Calculated properties

Crystal & Space group & System & lab value & Method & Remark & Result \\
\hline
cubic K$_2$TeCl$_6$ & - & - & - & HSE & - & electronic contribution to the dielectric constant 3.29; refractive index n 1.81; Δn 0.000; R (below E$_g$) 0.084; electronic part of the polarisability (α$_{el}$) 26.1 Å³ per formula unit \\
calcium rhenium carbide (Ca$_2$ReC$_2$) & Pnma, no. 62 & - & - & r²SCAN & - & volume per atom 18.0 Å^3/atom \\
indium tungsten oxide (InWO$_4$) & P$\bar{1}$, no. 2 & - & - & r²SCAN & - & volume per atom 11.9 Å^3/atom \\
AcHgIO6 & P312 & - & - & r²SCAN & - & principal EFG component V$_{zz}$ at the Ac site -10.7 ×10²¹ V/m²; asymmetry parameter of the electric field gradient at Ac 0.00; principal EFG component V$_{zz}$ at the I site 0.31 ×10²¹ V/m²; asymmetry parameter of the electric field gradient at I 0.00; absolute value of eQV_zz/h at the iodine nucleus 5.24 MHz; highest nuclear quadrupole resonance frequency of iodine 1.57 MHz \\
Ba$_2$SnO$_2$Se$_2$ & I4/mmm, no. 139 & - & - & r²SCAN & - & Ba c-axis RMS displacement at 298 K 0.107 Å; Ba RMS displacement ⊥ c at 298 K 0.089 Å; Sn c-axis RMS displacement at 298 K 0.075 Å; Sn RMS displacement ⊥ c at 298 K 0.078 Å; O c-axis RMS displacement at 298 K 0.110 Å; O RMS displacement ⊥ c at 298 K 0.102 Å \\
InAlSeS$_2$ & Cmc2$_1$, no. 36 & at 300 kelvin & - & r2SCAN+rVV10 & - & lattice contribution to the thermal conductivity 4.7 W/mK; κ$_L$ (isotopically pure) 4.7 W/mK; κ$_{lat}$ (grain size 100 nm) 2.7 W/mK; phonon thermal diffusivity 2.9 mm²/s; constant-volume heat capacity 1.59 MJ/(m³ K); heat-capacity-weighted phonon–phonon linewidth in per cent of frequency 1.9 \\
TlSrTeBr & R3m & - & - & r2SCAN+rVV10 & - & electron effective mass 0.31 m0 \\
Mg-Pd-Pt compound MgPd$_5$Pt$_6$ & Immm, no. 71 & - & - & r²SCAN & - & imaginary part of the interband dielectric function at 0.5 eV 142; imaginary part of the interband dielectric function at 0.75 eV 79; imaginary part of the interband dielectric function at 1 eV 57; imaginary part of the interband dielectric function at 1.25 eV 43; imaginary part of the interband dielectric function at 1.5 eV 33; imaginary part of the interband dielectric function at 2 eV 20 \\
Cd(HF)F$_2$·H$_2$O & Cmc2$_1$, no. 36 & - & - & HSE06+D3 & - & formation energy -1.68 eV/atom \\
lithium tantalum oxide (Li$_3$TaO$_4$) & I4/mmm, no. 139 & - & Li3TaO4 (alloy, Fm-3m): band gap 4.65 eV & HSE & - & calculated band gap E$_g$ 3.07 eV \\
Sc$_6$In$_2$CO & Fm$\bar{3}$m, no. 225 & - & - & r²SCAN & - & imaginary part of the interband dielectric function at 3 eV 14; imaginary part of the interband dielectric function at 5 eV 5.7 \\
Bi$_3$MnFeSb$_3$O$_{14}$ & R$\bar{3}$m, no. 166 & - & - & PET-OMat-S (machine-learned potential) & not the ground state & volume per atom 13.4 Å^3/atom \\
silicon nitride (10$\bar{1}$0) [P31c] on top of CuBSe$_2$ (101) [I$\bar{4}$2d] & - & - & - & r2SCAN+rVV10 & - & work of separation W$_{sep}$ 1.39 J/m^2; minimum distance across the interface d$_{min}$ 1.87 Å; interface dipole 0.53 eV \\
cesium lanthanum samarium telluride (Cs$_3$LaSm$_2$Te$_6$) & C2/m, no. 12 & - & - & r2SCAN+rVV10 & - & a-axis hole effective mass 0.47 m0; hole effective mass along [010] 0.47 m0; hole effective mass m$_h$* normal to the (001) plane 2.7 m0 \\
Co$_3$(SeO$_3$)$_3$·H$_2$O & P$\bar{1}$, no. 2 & - & - & r2SCAN+U & - & shortest H–O bond length 0.97 Å; shortest Se–O bond length 1.67 Å; shortest Co–O bond length 1.99 Å \\
GdPuO4 & I41/amd & - & - & r²SCAN & - & E_above_hull 0.0 meV atom⁻¹; cohesive energy 6.53 eV/atom; ρ 10.07 g/cm³; formation energy with SOC -3.474 eV/atom \\